First-principles data

Li₄(BH₄)Cl₃ [Cc] by r²SCAN → theoretical E_g^dir 6.98 eV
In2Po2Te [Cc] by HSE06 → theoretical E_g^dir 0.66 eV
PtHfSe₂S₂ [P3̄m1] by HSE06 → theoretical E_g^dir 1.80 eV
CsTlIn₂Te₄ [I422] by HSE06 → theoretical E_g^dir 2.31 eV
CsKNb₂O₆ [R3m] by r²SCAN → theoretical E_g^dir 3.24 eV
ilmenite-type calcium stannate by r²SCAN → theoretical E_g^dir 4.09 eV
NaTlF₄ [I4₁/amd] by HSE06 → theoretical E_g^dir 3.91 eV
LiSr2ReO6 [I4/m] by HSE06 → theoretical E_g^dir 3.30 eV
MgSiAsP [Pmc21] by HSE06 → theoretical E_g^dir 1.48 eV
AgTe₂I [P2₁/c] by HSE06 → theoretical E_g^dir 1.70 eV
TlBa₂NbO₆ [C2/m] by HSE06 → theoretical E_g^dir 3.88 eV, crystallographic density D_x 7.50 g/cm^3, ΔE vs. competing phases -26 meV atom⁻¹
Ce₂ThO₅ [R3̄m] by r²SCAN → theoretical E_g^dir 0.60 eV
rutile (titanium dioxide) by HSE06 → theoretical E_g^dir 3.38 eV; vs lab value: smallest direct gap 3.2 eV (rutile)
Bi3O4Cl [P4/mmm] by GGA-PBE → theoretical E_g^dir 1.56 eV
Hg7Ga11Ge7P25 [P1] by HSE06 → theoretical E_g^dir 1.42 eV
BaIn₂Mo₂O₈ [R3̄m] by r²SCAN → theoretical E_g^dir 1.70 eV
TlF [F-43m] by HSE06 → theoretical E_g^dir 3.82 eV
(Br₂)(Cl₂)(ICl₃) [P1] by HSE06+D3 → theoretical E_g^dir 2.79 eV, crystallographic density D_x 3.07 g/cm^3
V₂WO₈ [C2] by r2SCANh → theoretical E_g^dir 2.49 eV, crystallographic density D_x 5.03 g/cm^3
Na₂CdGeO₄ [I4̄2m] by r2SCANh → theoretical E_g^dir 3.65 eV, crystallographic density D_x 4.30 g/cm^3, ΔE vs. competing phases 34 meV atom⁻¹
CaPbSb₂Br₄ [P3m1] by HSE06 → theoretical E_g^dir 1.41 eV
Fe₃CrO₆ [C2/m] by r2SCAN+U → theoretical E_g^dir 1.97 eV
BaSbS₃ [P2₁/c] by HSE06 → theoretical E_g^dir 1.66 eV
CsPtI5 [C2/m] by HSE06 → theoretical E_g^dir 1.05 eV
iodine (I) [Cmcm] by r2SCAN+rVV10 → theoretical E_g^dir 1.47 eV; vs lab value: I (Cmce): band gap 1.3 eV
cesium hexachloroantimonate (CsSbCl₆) [C2/c] by HSE06 → theoretical E_g^dir 3.41 eV
SbBO₃ [R3m] by r2SCAN+rVV10 → theoretical E_g^dir 4.27 eV
β-tin monosulfide [Cmcm] by HSE06 → theoretical E_g^dir 1.03 eV; vs lab value: SnS (orthorhombic, Pnma): smallest direct gap 1.3 eV (approximate)
Cu2S [C2/c] by HSE06 → theoretical E_g^dir 1.55 eV; vs lab value: Cu2S (γ): smallest direct gap 1.83 eV (film, 300 K, transmission and reflection)
Tl₂Lu₃AsSe₄ [R3̄m] by HSE06 → theoretical E_g^dir 2.30 eV
ZrIBr [P2₁/m] by HSE06 → theoretical E_g^dir 0.71 eV
beta-lutetium borate by r2SCAN0 → theoretical E_g^dir 8.54 eV, crystallographic density D_x 6.94 g/cm^3, ΔE vs. competing phases 22 meV atom⁻¹; vs lab value: LuBO3 (phase not stated): density 6.9 g/cm³